Computed values

C12H4Cl4S4 (space group P21/c); r2SCAN+rVV10; electron band mass 24.00 m_0
Cu3AuZn6 (space group P21/m, #11); DFT-r2SCAN; average volume per atom 13.4 Å^3/atom
NdZn3 (space group Pnma, #62); DFT-r2SCAN; unscreened Drude plasma energy 3.28 eV; lowest principal unscreened plasma frequency 3.20 eV; lowest plasmon energy 12.77 eV; −Re(ε)/Im(ε) at a wavelength of 633 nm 0.02; solar absorptance at zero transmittance 41 %; visible light transmittance of a 10 nm film 22 %
Ca2NbN3 (space group C2/c, #15), vacant N site, Wyckoff position 8f (0.14, 0.44, 0.06), at the chemical potential limit most favorable to the defect; r2SCAN with HSE06 band edges (remark: further charges may be stable); defect formation energy ΔHD,q (q = +1, EF = EV) -0.98 eV
Rh2AlB2 (space group I4/mmm); DFT-PBEsol; lowest Γ-point phonon frequency excluding acoustic modes (imaginary reported as negative) 174.8 cm-1; ab-plane electron-phonon resistivity at 300 K 27.56 micro-ohm cm; ρc (phonon-limited, 300 K) 87.68 micro-ohm cm; e-ph coupling constant 0.848; electron mean free path λ (300 K) 5.756 nm
LuPt2Be (space group Cmcm, #63); DFT-r2SCAN; plasma frequency 4.12 eV; vF,rms 6.09 ×10⁵ m/s; product of resistivity and mean free path 18.9 ×10⁻¹⁶ Ω m²; lowest Drude plasma frequency 3.73 eV; ħω_p (max) 4.62 eV; figure of merit ρλ along the optimal transport axis 14.7 ×10⁻¹⁶ Ω m²
monoclinic HfO2 (space group P21/c), Lu on Hf's site next to Mg on Hf's site; DFT-HSE06 (remark: the host may rearrange around Lu_Hf–Mg_Hf(-1)); (1-/3-) defect level above the top of the valence band 1.63 eV; (1-/3-) defect level below the bottom of the conduction band 4.06 eV
Sr3SeO6 (space group P21/c, #14); DFT-r2SCAN; shear modulus 51.6 GPa; Young's modulus E 135 GPa; transverse contraction ratio 0.31; density 5.25 g/cc; bulk modulus 119 GPa; universal anisotropy index (5G_V/GR + KV/KR − 6) 0.97
ordered MgTe0.75S0.25 (space group Pmn21, #31), positive charge carriers (holes); r2SCAN + spin-orbit coupling; Seebeck coefficient (1e+18 cm⁻³ doping, 900 K) 741 μV/K; Seebeck coefficient (1e+19 cm⁻³ doping, 900 K) 543 μV/K; Seebeck coefficient (1e+20 cm⁻³ doping, 900 K) 346 μV/K; Seebeck coefficient (1e+21 cm⁻³ doping, 900 K) 156 μV/K
Heusler MnCo2Ge, -4.5% (001) biaxial strain; DFT-r2SCAN; D(E) averaged from about 0.2 eV below to about 0.2 eV above EF 0.313 states/eV per atom; ⟨vF⟩ 5.300 10⁵ m/s; near-EF spin polarization 80.71 %; maximum site-projected spin moment 3.182 μB; E_strain 43.99 meV atom⁻¹; ⟨σ∥⟩ (tension positive) -13.62 GPa; vs measured: unstrained MnCo2Ge (Fm-3m): ordered moment = 3.25 μB (for Mn, XMCD)
tetragonal InGaAs2(100) [zincblende (110)] deposited on trigonal CaMg2Sb2(0001); r2SCAN+rVV10 with HSE06 band edges; valence-band edge of the film above that of the substrate -0.14 eV; conduction-band edge of the film above that of the substrate -0.76 eV
MnP4O11 (space group P21/c, #14); r2SCAN+U; mean Bader atomic volume of manganese 9.9 Å3; mean Bader atomic volume of phosphorus 2.9 Å3; mean Bader atomic volume of oxygen 16.8 Å3
BaSr3Zn2 (space group P4mm), +1% uniaxial strain along [001]; DFT-r2SCAN; lowest Γ-point phonon frequency excluding acoustic modes (imaginary reported as negative) 28.95 cm-1
ZrTiMo2Mg2C2 (space group P3m1), 1 + 1 superlattice; PET-OMat-S (machine-learned potential); bulk modulus B0 100 GPa
Sr3Ga3Ge2TaO14 (space group P321, #150), electron transport; r2SCAN + spin-orbit coupling; Seebeck coefficient (1e+18 cm⁻³ doping, 300 K) -397 μV/K; Seebeck coefficient (1e+19 cm⁻³ doping, 300 K) -207 μV/K; Seebeck coefficient (1e+20 cm⁻³ doping, 300 K) -66 μV/K
BaAg3Sb2 (space group P-3m1, #164); r2SCAN+rVV10; 5p orbital population per Ba atom (occupied states) 6.0; band center ε_5p − EF of occupied Ba states -13.47 eV; 4d orbital population per Ag atom (occupied states) 9.8; band center ε_4d − EF of occupied Ag states -4.67 eV; 5s orbital population per Sb atom (occupied states) 1.8; band center ε_5s − EF of occupied Sb states -9.16 eV